Calculated properties

ZnGaAl2 [P4/mmm]
functional: r²SCAN
resistivity–mean free path product along the worst axis: 5.98 ×10⁻¹⁶ Ω m²

Sn3(PO4)2 [P21/c], (001) surface, ending in Sn over O
functional: r²SCAN
γ$_{surf}$: 0.21 J/m^2

FeMnY$_{2}$Cl$_{2}$ [P3m1]
functional: r²SCAN+rVV10
ΔH$_{f}$: -1.18 eV per atom

P4/nmm SrTiN2(001) on P42/nmc ZrO2(001)
functional: r²SCAN+rVV10
ideal work of separation (W$_{sep}$): 0.87 J/m^2
minimum interfacial distance: 2.04 Å
interface dipole potential: -1.60 eV

Ag$_{3}$Pt [Pm-3m], (311) face, film thickness 7.3 Å
functional: r²SCAN
DOS near E$_{F}$ (about ±0.2 eV): 0.308 states/eV per atom

SnNb$_{3}$B$_{2}$ [P6$_{3}$/mmc]
functional: r²SCAN
electric field gradient (EFG) V$_{zz}$ at tin nuclei: -26.8 ×10²¹ V/m²
η of the EFG at Sn: 0.00
electric field gradient (EFG) V$_{zz}$ at boron nuclei: 0.11 ×10²¹ V/m²
η of the EFG at B: 0.00
abs(C$_{Q}$) for B: 0.111 MHz
position of the highest-frequency peak in the boron NQR spectrum: 0.056 MHz

RuSi [Pnma], in the PtSi lattice
functional: GGA-PBEsol
frequency of the lowest Γ-point optical mode (negative values denote imaginary frequencies): 109.8 cm-1

TaGaO$_{4}$ [C2/m], absolute temperature 600 K
functional: r²SCAN
upper cut-off frequency enclosing 50% of the integrated spectral thermal conductivity κ(ω) for 100 nm grains: 81 cm-1
upper cut-off frequency enclosing 90% of the integrated spectral thermal conductivity κ(ω) for 100 nm grains: 373 cm-1

Zr$_{5}$YBaCs$_{11}$As$_{12}$ [P1]
functional: HSE
theoretical energy gap: 1.21 eV

Mo$_{3}$Ti$_{7}$Sc$_{2}$N$_{15}$ [C2/m], spin-restricted
functional: r²SCAN
ΔH$_{f}$: -1.51 eV per atom

MgCm2IrO6 [P21/c]
functional: r²SCAN
average atomic basin volume of magnesium from Bader analysis: 4.4 Å³
Bader basin volume averaged over Cm sites: 16.2 Å³
average atomic basin volume of iridium from Bader analysis: 11.9 Å³
average atomic basin volume of oxygen from Bader analysis: 11.9 Å³

Al$_{4}$Ni$_{15}$Si [P4/mmm]
functional: r²SCAN
resistivity–mean free path product along the worst axis: 19.5 ×10⁻¹⁶ Ω m²
spin polarization P of the electric current: 12 %

Sc2RhGe2 [C2/m]
functional: r²SCAN
density of states at the Fermi energy: 0.41 per eV per atom

B19 RhMo, (100) face, film thickness 13.1 Å
functional: HSE03
work function Φ: 4.59 eV

W$_{2}$Ba$_{4}$Na$_{2}$O$_{11}$ [Amm2]
functional: r²SCAN shifted to the HSE06 gap
n (E ∥ a, λ = 589 nm): 2.04
RI at 589 nm (along b): 1.99
real part of the refractive index for E ∥ c at 589 nm: 1.98

ordered LiBa$_{0.5}$Ca$_{0.5}$As [P-3m1]
functional: HSE
theoretical energy gap: 1.22 eV

Ga$_{4}$PdRh$_{5}$ [P4/mmm]
functional: r²SCAN
real part of the dielectric constant at a wavelength of 633 nm: -1.9
imaginary part of the dielectric constant at a wavelength of 633 nm: 19

CoP2O6 [C2/c]
functional: r²SCAN+U
B/G: 1.72
longitudinal sound velocity: 6.68 km s⁻¹
transverse acoustic velocity: 3.82 km s⁻¹
average acoustic velocity: 4.24 km s⁻¹
θ$_{D}$: 561 K
minimum lattice contribution to the thermal conductivity: 1.6 W/(m K)

MoF$_{5}$ [Pbcm]
functional: HSE
maximum absolute site-projected moment within Mo spheres: 0.48 Bohr magnetons

Pd$_{3}$La$_{2}$Sb [P6$_{3}$/mmc]
functional: r²SCAN
nearest-neighbour Pd–Pd distance: 2.64 Å
NN Pd–Sb separation: 2.64 Å
NN La–Pd separation: 3.25 Å

eulytine (Bi$_{4}$Si$_{3}$O$_{12}$)
functional: vdW-DF3-opt2
theoretical minimum direct energy gap: 4.01 eV
measured: optical gap 4.35 eV (single crystal, transmission cut-off wavelength)

Fe [Fm-3m], sheared by +3.6% between the [001] and [110] axes
functional: PBEsol+DMFT
theoretical energy gap: 0.00 eV
measured: unstrained Fe (Im-3m): band gap 0 eV (a metal, no gap)

Ga$_{5}$N$_{3}$As$_{2}$ [R3m]
functional: AM05
theoretical energy gap: 0.00 eV

MgCa$_{8}$Sr$_{2}$ [C2/m]
functional: r²SCAN
D$_{calc}$: 1.82 g/cm^3